Simulation summary

- amorphous Ni0.45Cu0.14Si0.18P0.23: DFT-r2SCAN (remark: a learned potential made the glass; this method failed its lab check) total thermal conductivity (100 K) 1.80 W/(m K), total thermal conductivity (150 K) 2.55 W/(m K), total thermal conductivity (200 K) 3.26 W/(m K), total thermal conductivity (250 K) 3.95 W/(m K), total thermal conductivity (400 K) 5.98 W/(m K), total thermal conductivity (500 K) 7.33 W/(m K)
- Ba2Li2HfS5 in C2/m: DFT-HSE06 calculated smallest direct gap 2.407 eV
- monoclinic CeO4Ta: r2SCAN+U energy above hull 0.0 meV/atom, density 7.91 g/cm³
- Zn(N3)2 in C2: DFT-r2SCAN shear modulus 7.8 GPa, Young's modulus 20.7 GPa, Poisson ratio 0.33, density 2.52 g/cm³, hydrostatic bulk modulus 20.2 GPa, universal anisotropy index 4.2
- AuCa3Zn2 in P4/mmm, tetragonal: DFT-r2SCAN shear modulus 21.5 GPa, Young's modulus 55.2 GPa, Poisson ratio 0.28, density 5.16 g/cm³, hydrostatic bulk modulus 42.1 GPa, universal anisotropy index 0.45
- film of CaGa on a-SiO2: r2SCAN with HSE06 band edges (remark: a learned potential made the glass; doubtful) hole barrier 6.203 eV
- MgNi2P in Cmcm: DFT-r2SCAN colour CIELAB (L*) 76, colour CIELAB (a*) -1, colour CIELAB (b*) 12, colour CIELAB (C*) 12
- CaPtSi3 in I4mm, tetragonal, (110) slab: DFT-r2SCAN surface energy 1.09 J/m2
- B4MoNbW2 in Amm2, orthorhombic, neutral V_W center, cell size N_atoms = 24: DFT-r2SCAN mean outward shift of the defect site's first shell of neighbours -0.028 Å, largest shift of a host atom 0.078 Å
- KNb3O8 in P21/m, monoclinic: DFT-HSE06 net moment 0.00 μB/atom
- MnPaTiO6 in C2/c: r2SCAN+U field gradient Vzz (Mn) -2.34 ×10²¹ V/m², field gradient's asymmetry (Mn) 0.93, quadrupole coupling size (Mn) 18.6 MHz, highest NQR line (Mn) 4.99 MHz, field gradient Vzz (Ti) 5.52 ×10²¹ V/m², field gradient's asymmetry (Ti) 0.37
- AsCa4OSb in I4mm, tetragonal, holes: HSE06 with spin–orbit coupling Seebeck coefficient at 600 K (doping 1e+18 per cm³) 525 μV/K, Seebeck coefficient at 600 K (doping 1e+19 per cm³) 332 μV/K, Seebeck coefficient at 600 K (doping 1e+20 per cm³) 170 μV/K, Seebeck coefficient at 600 K (doping 1e+21 per cm³) 64 μV/K
- Ba3AgTe2O9 in P-3m1: DFT-r2SCAN states at Fermi level with spin-orbit coupling 0.06 per eV per atom
- Cs4Au2HI in Cmcm: r2SCAN+rVV10 energy above hull 73 meV/atom, cohesive energy 2.43 eV/atom, density 5.59 g/cm³, formation energy with spin-orbit coupling -0.579 eV/atom
- ordered In0.5Al0.5S in C2/m, monoclinic: r2SCAN+rVV10 nearest neighbours (Al–S) 2.24 Å, nearest neighbours (In–S) 2.71 Å
- wurtzite GaN in P63mc, hexagonal, Mo_i center: r2SCAN with HSE06 band edges (remark: further charges may be stable) zero phonon line (electron capture at charge +3) 1.66 eV, relaxation energy (electron capture at charge +3) 0.59 eV, mean phonon energy (electron capture at charge +3) 62 meV, lower bound on the Huang Rhys factor (electron capture at charge +3) 9.6, classical barrier to nonradiative capture (electron capture at charge +3) 0.48 eV, emission peak if radiative (electron capture at charge +3) 1.06 eV
- LiCaIrH6 in F-43m: N12 (remark: without LO-TO splitting) top optical phonon 2104 cm-1
- Mg2PN3 in Cmc21: DFT-HSE06 lattice thermal conductivity along a at 300 K by the Boltzmann equation in HSE06 23.51 W/(m K), lattice thermal conductivity along b at 300 K by the Boltzmann equation in HSE06 29.48 W/(m K), lattice thermal conductivity along c at 300 K by the Boltzmann equation in HSE06 32.97 W/(m K), free path beyond which half of the heat is carried at 300 K by the Boltzmann equation in HSE06 106.0 nm, mean lattice thermal conductivity with one isotope of each element at 300 K by the Boltzmann equation in HSE06 29.39 W/(m K), share of the heat-carrying phonons' scattering that is by four-phonon collisions at 300 K by the Boltzmann equation in HSE06 5.7 %
- LaRu2Al2B in P4/mmm: DFT-r2SCAN lattice constant a 4.212 Å, lattice constant c 5.679 Å, density 6.688 g/cm³, mean distance to the nearest neighbour 2.374 Å; vs expt.: a = 4.21, c = 5.661 Å (295 K, diffraction)
- Np2ClF6 in Immm: r2SCAN+U mean Bader basin volume (Np) 16.6 Å³, mean Bader basin volume (Cl) 28.2 Å³, mean Bader basin volume (F) 13.1 Å³
- As2BRb3 in C2/c, monoclinic, under +5.4% shear between [001] and [010]: DFT-HSE06 calculated band gap 2.02 eV
- BiPSr3 in Pnma, orthorhombic, (010) slab, terminated by a half layer of SrBi, with Sr beneath: r2SCAN+rVV10 filled surface states above valence top 0.41 eV, empty surface states below conduction bottom 0.28 eV, tensile surface stress averaged over directions 0.0 N/m
- K2Cd2Ge2O7 in P-31m: DFT-r2SCAN energy above hull 0.0 meV/atom, cohesive energy 4.17 eV/atom, density 5.10 g/cm³
- C15 HfV2 in Fd-3m, cubic: r2SCAN+D4 bulk modulus 119 GPa; vs expt.: bulk modulus 117 GPa (sound velocity)
- θ-Al2O3, (F_O + F_O) complex: DFT-HSE06 (remark: shallow levels aren't counted) highest stable charge 2 e, lowest stable charge -2 e
- B3Nb2 in Cmcm, orthorhombic, (170) slab: DFT-r2SCAN surface energy 2.67 J/m2
- Pd6AuSn in C2/m: DFT-r2SCAN states at the Fermi level 0.58 per eV per atom
- MnNdOSb in P4/nmm, tetragonal: DFT-r2SCAN energy of formation -1.93 eV/atom
- BC4CuN4 in P-43m, cubic, uniaxial [001] strain of -4.5%: r2SCAN+D4 energy relative to the unstrained cell 1.112 meV/atom, uniaxial stress, positive in tension -0.482 GPa
- C18H17NO2S in P21, monoclinic: r2SCAN+rVV10 mean Bader basin volume (C) 10.1 Å³, mean Bader basin volume (H) 6.4 Å³, mean Bader basin volume (O) 14.9 Å³, mean Bader basin volume (N) 13.5 Å³, mean Bader basin volume (S) 26.5 Å³
- AlNb5Sb2 in I4/mcm, tetragonal: DFT-r2SCAN resistivity times mean free path along worst axis 25.2 ×10⁻¹⁶ Ω m²
- BaCeK2O4 in P2/m, monoclinic: DFT-r2SCAN electrons per atom (filled shells, Ce 4f) 0.9, band centre from the valence band top (filled shells, Ce 4f) -0.67 eV, electrons per atom (filled shells, O 2p) 5.0, band centre from the valence band top (filled shells, O 2p) -1.06 eV